Computed values

formula	space group	system	experiment	theory	remark	result
ZnAlON	R3m	-	-	r²SCAN, harmonic	-	upper-to-lower edge frequency ratio of the lowest phonon band gap (r2SCAN, 1 if no gap) 1.06; zero-point vibrational energy (ZPVE) from the r2SCAN meta-GGA 79.9 meV per atom; r2SCAN vibrational entropy at 298 K 62.4 J/(mol K)
BaCaCuGe3	Fmmm	-	-	DFT (r2SCAN)	-	formation energy relative to the convex hull 16 meV per atom; cohesive energy Ec 3.86 eV/atom; N(EF) 0.15 per eV per atom; bare Sommerfeld coefficient 2.16 mJ/(mol K²); density ρ 5.23 g/cm^3
Co4PdS8	C2/m	-	-	DFT (r2SCAN)	-	formation energy relative to the convex hull 70 meV per atom; cohesive energy Ec 4.00 eV/atom; N(EF) 0.24 per eV per atom; bare Sommerfeld coefficient 7.4 mJ/(mol K²); density ρ 4.81 g/cm^3
SrNi2In	Pmma	-	-	DFT (r2SCAN)	-	formation energy relative to the convex hull 79 meV per atom; cohesive energy Ec 3.58 eV/atom; N(EF) 0.74 per eV per atom; bare Sommerfeld coefficient 7.00 mJ/(mol K²); density ρ 6.67 g/cm^3
L12 YAl3	Pm-3m	-	-	r²SCAN, quasi-harmonic to first order, at constant pressure, with the electrons' part, if any	-	CP (r²SCAN, T = 300 K) 93.6 J/(mol K)
amorphous Al10.8Si10.8Y9.3P5O64.2	-	-	-	r²SCAN+rVV10	a learned potential made the glass	S_vib at T = 300 K 1.90 k_B per atom; ZPVE 91.1 meV per atom
LaAgAs2	Fmm2	-	LaAgAs2 (Pbcm): Sommerfeld coefficient = 1.2 mJ/(mol K²) (from 2 to about 6 K, from the heat capacity, on a single crystal)	DFT (r2SCAN)	-	formation energy relative to the convex hull 14 meV per atom; cohesive energy Ec 4.08 eV/atom; N(EF) 0.18 per eV per atom; bare Sommerfeld coefficient 1.64 mJ/(mol K²); density ρ 7.22 g/cm^3
Ba5Ru2O10	C2221	-	-	DFT (r2SCAN)	-	phonon contribution to the entropy (T = 50 K) 54 J/(mol K); phonon contribution to the entropy (T = 100 K) 158 J/(mol K); phonon contribution to the entropy (T = 200 K) 333 J/(mol K); phonon contribution to the entropy (T = 298 K) 464 J/(mol K); phonon contribution to the entropy (T = 600 K) 733 J/(mol K); phonon contribution to the entropy (T = 1000 K) 942 J/(mol K)
CaCuGa4	Cmcm	element: Ga	-	r²SCAN, harmonic, at constant volume	-	harmonic heat capacity CV at 298 K (r2SCAN) 143.4 J/(mol K)
YZr11	P6/mmm	-	-	DFT (r2SCAN)	-	formation energy relative to the convex hull 66 meV per atom; cohesive energy Ec 5.49 eV/atom; N(EF) 1.02 per eV per atom; bare Sommerfeld coefficient 28.7 mJ/(mol K²); density ρ 6.28 g/cm^3
Cr2Mn4Al3	P-3m1	-	-	PBEsol+DMFT	-	Sommerfeld parameter γ 16.767 mJ/(mol K²)
MoCoP2	P63/mmc	-	-	DFT (r2SCAN)	-	formation energy relative to the convex hull 0.0 meV per atom; cohesive energy Ec 4.90 eV/atom; N(EF) 0.45 per eV per atom; bare Sommerfeld coefficient 4.28 mJ/(mol K²); density ρ 6.90 g/cm^3
VCoIr	P63/mmc	-	-	DFT (r2SCAN)	-	formation energy relative to the convex hull 47 meV per atom; cohesive energy Ec 5.86 eV/atom; N(EF) 0.42 per eV per atom; bare Sommerfeld coefficient 2.97 mJ/(mol K²); density ρ 13.37 g/cm^3; formation enthalpy with spin-orbit coupling -0.361 eV/atom
PtAu2Ga2Sn2	C2/m	-	-	DFT (r2SCAN)	-	formation energy relative to the convex hull 95 meV per atom; cohesive energy Ec 3.78 eV/atom; N(EF) 0.36 per eV per atom; bare Sommerfeld coefficient 6.02 mJ/(mol K²); density ρ 11.22 g/cm^3; formation enthalpy with spin-orbit coupling -0.247 eV/atom
Co7Ni2	Cmcm	-	-	r²SCAN, quasi-harmonic to first order, at constant pressure, with the electrons' part, if any	-	CP (r²SCAN, T = 300 K) 216.0 J/(mol K)
Fe3Ir13	Amm2	-	-	DFT (r2SCAN)	-	formation energy relative to the convex hull 29 meV per atom; cohesive energy Ec 6.73 eV/atom; N(EF) 0.80 per eV per atom; bare Sommerfeld coefficient 29.9 mJ/(mol K²); density ρ 19.9 g/cm^3; formation enthalpy with spin-orbit coupling -0.068 eV/atom
ScIr2Zn	P4/mmm	-	-	DFT (r2SCAN)	-	formation energy relative to the convex hull 39 meV per atom; cohesive energy Ec 5.61 eV/atom; N(EF) 0.56 per eV per atom; bare Sommerfeld coefficient 5.32 mJ/(mol K²); density ρ 13.75 g/cm^3; formation enthalpy with spin-orbit coupling -0.656 eV/atom
SrCo4Al8	I4/mmm	-	-	DFT (r2SCAN)	-	formation energy relative to the convex hull 125 meV per atom; cohesive energy Ec 4.13 eV/atom; N(EF) 0.43 per eV per atom; bare Sommerfeld coefficient 13.0 mJ/(mol K²); density ρ 4.69 g/cm^3
Rh4CuZnGa2	P4/mmm	P4/mmm ordering, 100% unlike pairs	-	PBEsol+DMFT	-	Sommerfeld parameter γ 11.192 mJ/(mol K²)
La2Pd2S5	P42/m	-	-	PET-MAD, harmonic, at constant volume, on a structure that the potential relaxed and DFT didn't	-	harmonic heat capacity at 298 K by a learned potential 206.1 J/(mol K)
HfNi2Cu	P4/mmm	-	-	PBEsol+DMFT	-	Sommerfeld parameter γ 3.228 mJ/(mol K²)
non-crystalline titanium silicon lanthanum oxide (Si/(Ti+Si+La) = 0.3, La/(Ti+Si+La) = 0.18)	-	-	-	r²SCAN+rVV10	a learned potential made the glass	S_vib at T = 300 K 2.12 k_B per atom; ZPVE 80.4 meV per atom
PrPtSb	P63mc	-	-	DFT (r2SCAN)	4f levels left out	formation energy relative to the convex hull 11 meV per atom; N(EF) 0.26 per eV per atom; bare Sommerfeld coefficient 1.80 mJ/(mol K²); density ρ 10.2 g/cm^3; formation enthalpy with spin-orbit coupling -1.239 eV/atom
NiAgTe	F-43m	-	-	PBEsol+DMFT	-	Sommerfeld parameter γ 6.192 mJ/(mol K²)